Calculations on Ca2CuO3 in Immm, orthorhombic with BLYP yield a G_iso of 55.4 GPa, an orientation-averaged Young's modulus of 141 GPa, an isotropic Poisson's ratio of 0.276, a C11 of 167 GPa, a C12 of 26.2 GPa and a C13 of 43.3 GPa. With r2SCAN+rVV10, we obtain for Bi2MnS4 in Fd-3m, cubic a bulk/shear modulus ratio of 3.21, a speed of sound (longitudinal) of 4.01 km/s, a shear wave velocity of 1.88 km/s, an average acoustic velocity of 2.12 km/s, a ΘD of 215 K and a κ_min of 0.50 W/m-K. Calculations on Cs2KMn(CN)6 in P21/c, monoclinic with r²SCAN yield a pressure derivative of the band gap of -23.2 meV/GPa, a computed bandgap volume deformation potential αV of 0.36 eV, a computed derivative of the smallest direct gap with respect to ln V of 0.32 eV, a d ln μ/d ln V of the magnetic moment μ of -0.03 and a bulk modulus B of 15.7 GPa. With r²SCAN, we obtain for bowieite (Rh2S3) a formation energy from the elements of -0.63 eV/atom. In experiments on Rh2S3 (Pbcn), the formation enthalpy is -260 kJ/mol (298 K, thermochemical tables). With r2SCAN+rVV10, we obtain for KBeAlAsP in Imm2, orthorhombic an atomic volume of 20.7 Å^3/atom. Calculations on Zr6Co5Ru in Cmmm with r²SCAN yield a bulk elastic modulus of 142 GPa. Calculations on Pt3In8Ga in Pm-3m with MACE-MPA-0 (machine-learned potential) yield a Hill-averaged shear modulus GH of 26.19 GPa, an isotropic Young's modulus in the Voigt–Reuss–Hill (VRH) scheme of 69.55 GPa, a C11 of 97.86 GPa, a C12 of 51.97 GPa, a C44 of 28.61 GPa and a Voigt-Reuss-Hill Poisson ratio ν_VRH of 0.328. Calculations on PrRhGe in Pnma, orthorhombic with r²SCAN yield a ρ × λ (worst axis) of 19.9 ×10⁻¹⁶ Ω m². Calculations on LaYAg in I4mm, tetragonal with r²SCAN yield an avg. Bader charge (La) of 0.57 e, an avg. Bader charge (Y) of 1.04 e and an avg. Bader charge (Ag) of -1.61 e. Calculations on BaPtP in P213, cubic with r²SCAN yield an electric field gradient Vzz at Ba of -5.88 ×10²¹ V/m², an EFG asymmetry parameter η at the Ba site of 0.00, a magnitude of the Ba quadrupole coupling constant of 33.6 MHz, a max. NQR freq. (Ba) of 16.8 MHz, an electric field gradient Vzz at P of -2.15 ×10²¹ V/m² and an EFG asymmetry parameter η at the P site of 0.00. With r²SCAN, we obtain for Ca2HfGeO6 in P21/c a shear modulus of 107 GPa and a modulus of elasticity in tension of 269 GPa. Calculations on 4H SiC(10-10) on I4/m CsAgO(100) with r2SCAN+rVV10 yield an interface separation energy of 1.73 J m-2, a minimum atom–atom distance between film and substrate of 1.63 Å and a dipole-induced potential shift at the interface of 2.84 eV. Calculations on Li4Ni3Sn5O16 in P1, triclinic with r2SCAN+U yield a bulk elastic modulus of 142 GPa. With r2SCAN+U, we obtain for ordered Sr0.5Ca0.5CuO2 in I4/mmm, tetragonal a formation energy relative to the convex hull of 29 meV/atom and a crystal density of 5.30 g/cm^3. Calculations on double perovskite Sr2CuWO6 with HSE yield a computed band gap of 3.68 eV. With r²SCAN, we obtain for CaNi5 in Imma a ρ × λ (worst axis) of 12.4 ×10⁻¹⁶ Ω m² and a current spin polarization of 19 %.